Calculated properties

optB86b-vdW gives In₅SnBi₂SbTe (P1) a computed Eg of 0.00 eV.
HSE06 gives Rb₃VO₃S (P2₁/m) a computed Eg of 4.38 eV.
HSE06 gives Ag2SnTe3 (Fdd2) a computed Eg of 0.30 eV. Experiment gives Ag2SnTe3 (phase not stated) a band gap of 0.08 eV (electrical).
HSE06 gives InSBr (P2₁/c) a computed Eg of 3.22 eV.
rSCAN predicts that Ir2NiSi6 (P-3m1) (on the lattice of Co2NiSi6) has a computed Eg of 0.00 eV.
HSE06 gives Na₃Cd₂UO₆ (C2/m) a computed Eg of 2.96 eV.
PBEsol predicts that MoSi2-type Au₂Al ([110] axis strained uniaxially by -0.8%) has a computed Eg of 0.00 eV. Experimentally, unstrained Au2Al (phase not stated) has a band gap of 0 eV (metallic, no gap).
HSE06 gives Na₂MgS₂ (Ibam) a computed Eg of 3.77 eV.
HSE06 predicts that pyrochlore Sm₂Pt₂O₇ (remark: 4f levels left out) has a computed Eg of 2.86 eV.
r²SCAN gives Ca₃Mn₂CoRu₃As₆ (F222) (remark: doubtful) a computed Eg of 0.00 eV.
DD-r2SCANH gives Li₂O (P4₂/mnm) (Pnnm before geometry optimization) a computed Eg of 6.89 eV. When Li2O (Fm-3m) is measured, the optical gap is 6.6 eV (optical absorption).
r²SCAN predicts that SmZn₁₂ (I4/mmm) (remark: 4f levels left out) has a computed Eg of 0.00 eV.